[HSE06 with r²SCAN's spin-orbit shift] MgAl₂S₄/MoTe₂ vdW heterojunction: computed E_g(MoTe₂) = 1.367 eV, computed E_g(MgAl₂S₄) = 3.018 eV
[DFT-r2SCAN] Sc₄Ga₃Sn (space group Pmm2, No. 25): single-crystal elastic constant C44 = 39.0 GPa, single-crystal elastic constant C55 = 39.9 GPa, single-crystal elastic constant C66 = 83.8 GPa
[DFT-r2SCAN] Al₂SbO₆ (space group P4₂/mnm, No. 136): position of the reflectivity dip = 510 nm, reflectivity at the dip wavelength = 4 %
[r²SCAN with HSE06 band edges] beta-SrCN2 (space group R-3m), interstitial Cu (remark: further charges may be stable): 300 K emission peak width (FWHM) for capture of a VBM hole by the -1 charge state = 0.65 eV
[DFT-r2SCAN] PdCu₃/c-BN(110) interface: specific interface energy γ_i = 3.66 J m⁻²
[DFT-PBEsol] BaPdAgSnGe (space group Imm2): lowest zone-centre optic mode frequency (negative when imaginary) = -27.25 cm^-1
[DFT-r2SCAN] KBaHg₄ (space group Imm2, No. 44): enthalpy of formation = -0.43 eV/atom
[DFT-r2SCAN] PtCu₅Zn₄ (space group C2/m, No. 12): DOS at E_F with SOC = 0.30 per eV per atom, SOC-corrected cohesive energy = 3.24 eV/atom
[r²SCAN+rVV10] KYMnS₃ (space group Cmcm, No. 63): electric field gradient V_zz at K = -0.21 ×10²¹ V/m², potassium electric field gradient (EFG) asymmetry parameter = 0.69, unsigned quadrupole coupling constant (QCC) of K = 0.305 MHz, frequency of the uppermost K NQR line = 0.164 MHz, electric field gradient V_zz at Y = 4.84 ×10²¹ V/m², yttrium electric field gradient (EFG) asymmetry parameter = 0.44
[optPBE-vdW] Cu3Au-type VPt₃: electronic density of states near the Fermi level (within about 0.4 eV) = 1.066 states/eV per atom, degree of spin polarisation around E_F = 64.38 %, highest spin magnetic moment among all atomic sites = 1.416 μ_B; vs lab value: VPt3 (phase not stated): ordered moment 1 μB (for V, 1.7 K, atomically ordered)
[DFT-r2SCAN] La₂Pt₃GaAl₄ (space group P4̄m2, No. 115): unsigned quadrupole coupling constant (QCC) of Ga = 37.1 MHz, frequency of the uppermost Ga NQR line = 18.5 MHz
[r²SCAN+rVV10] amorphous B70Na30 oxide (remark: a learned potential made the glass): vibrational specific heat (harmonic, T = 500 K) = 1.22 J/(g K), vibrational specific heat (harmonic, T = 600 K) = 1.31 J/(g K)
[PET-OMAD-S (machine-learned potential)] tolovkite (IrSbS) (space group P213): volume = 18.2 Å³ per atom; vs lab value: IrSbS (Pca21): volume 18.23 Å³/atom (diffraction)
[r²SCAN, with independent particles] HfZr₄C₅ (space group I4/m, No. 87): imaginary part of the film's refractive index at 365 nm = 1.79, Re(ñ) of the film at 365 nm = 2.72
[DFT-r2SCAN] NbW3Mo (space group Fmm2), at 8 GPa: volume = 15.8 Å³ per atom
[DFT-r2SCAN] Mg₂RuIn (space group Immm, No. 71): Im ε_inter at ħω = 3 eV = 17, Im ε_inter at ħω = 5 eV = 8.6
[r²SCAN+rVV10 with HSE06 band edges] Tl₃VSe₄ (space group I4̄3m, No. 217), Fe incorporated on the vanadium sublattice (Fe_V) (remark: further charges may be stable): reorganization energy for electron capture by the q = -1 defect = 0.36 eV, mean energy of the phonons coupled to electron capture by a center of charge -1 = 19 meV, free-to-bound emission linewidth at 300 K (electron capture in charge state -1) = 0.33 eV
[HISS] TiPdGe (space group P6̄2m, No. 189): computed energy band gap = 0.00 eV
[DFT-HSE06] Li3AsO4 (space group P-43n), -3% biaxial strain in the (001) plane: mass density = 3.373 g/cc, mean nearest-neighbor separation = 1.798 angstrom, minimum distance from As to its nearest neighbors = 1.691 angstrom, distance from As to its farthest first-shell neighbor = 1.691 angstrom, strain along the (001) plane normal = 1.983 %; vs lab value: unstrained Li3AsO4 (orthorhombic, Pnma): density 3.07 g/cm³
[r²SCANh] UCu₂P₂O₁₀ (space group C2/m, No. 12): computed highest occupied to lowest unoccupied eigenvalue gap = 3.042 eV, highest spin magnetic moment among all atomic sites = 0.766 μ_B
[HSE06+SOC] antifluorite Mg₂Sn, n-type carriers: peak τ-scaled power factor σS²/τ at 300 K = 16 ×10¹⁰ W/(m K² s), peak τ-scaled power factor σS²/τ at 600 K = 57 ×10¹⁰ W/(m K² s), peak τ-scaled power factor σS²/τ at 900 K = 110 ×10¹⁰ W/(m K² s)
[r²SCAN with HSE06 band edges] chalcopyrite MgSiP2 (space group I-42d), Li on Mg's site (remark: further charges may be stable): number of singly occupied orbitals in the 0 charge state = 1, number of singly occupied orbitals in the -1 charge state = 0.00
[DFT-r2SCAN] HfCo₅ (space group Cmmm, No. 65): lattice parameter along the a axis = 3.589 angstrom, unit cell dimension b = 11.13 angstrom, cell length c = 3.666 angstrom, mass density = 10.73 g/cc, mean nearest-neighbor separation = 2.451 angstrom
[r²SCAN+U shifted to the HSE06 gap] SrNiReO6 (space group C2): 589 nm refractive index for polarization 21° off the c-axis = 2.19, index of refraction at 589 nm along a principal axis tilted 23° from a = 2.48, index of refraction for b-polarized light (589 nm) = 2.54
[DFT-r2SCAN] Mg2Te3O8 (space group C2/c), (201) surface, ending in Te (out of MgTe) over O, O, O, O, Mg (out of MgTe), Te, MgTe, O, O, O, O, O, O, O, O, MgTe and Te, from the bulk band edges: VBM depth below vacuum = 6.38 eV
[DFT-r2SCAN] Co₂CuAl₃ (space group P4/mmm, No. 123): single-crystal elastic constant C11 = 263 GPa, single-crystal elastic constant C12 = 102 GPa, single-crystal elastic constant C13 = 124 GPa, single-crystal elastic constant C33 = 223 GPa, single-crystal elastic constant C44 = 140 GPa, single-crystal elastic constant C66 = 137 GPa
[OFR2] Na₂LaBiTe₄ (space group P2/m, No. 10): hole conductivity effective mass (directional harmonic mean) = 0.405 m₀
[r²SCAN with HSE06 band edges] CuPt-ordered Ga2AsP (space group R3m), As vacancy, in the growth that favours it most (remark: further charges may be stable): ΔE_f(q = -3) with the Fermi energy at the VBM = 6.50 eV
[DFT-r2SCAN] Na₃Tm₂BiS₆ (space group C2/m, No. 12): average Bader volume per Na atom = 9.4 Å3, average Bader volume per Tm atom = 14.4 Å3, average Bader volume per Bi atom = 21.2 Å3, average Bader volume per S atom = 32.1 Å3
[DFT-HSE06] wurtzite AlN (space group P6₃mc, No. 186), Li–Ga defect pair (LiAl–GaAl): E_b ((Ga_Al–Li_Al)¹⁺ formed from Ga_Al⁰ + Li_Al¹⁺, positive = bound) = 0.00 eV, E_b ((Ga_Al–Li_Al)⁰ formed from Ga_Al⁰ + Li_Al⁰, positive = bound) = 0.02 eV, E_b ((Ga_Al–Li_Al)¹⁻ formed from Ga_Al⁰ + Li_Al¹⁻, positive = bound) = 0.00 eV, E_b ((Ga_Al–Li_Al)²⁻ formed from Ga_Al⁰ + Li_Al²⁻, positive = bound) = -0.01 eV
[DFT-PBEsol] BeTe (space group P42/mnm) (remark: without LO-TO splitting): highest phonon wavenumber at q = 0 (without LO–TO splitting) = 512 cm^-1; vs lab value: BeTe (F-43m): highest zone-centre phonon 461 cm⁻¹ (film, Raman scattering)
[DFT-HSE06] RbBS₂ (space group R3̄c, No. 167): computed smallest valence-to-conduction band separation at the same k-point = 3.83 eV, computed E_gap with SO coupling = 3.83 eV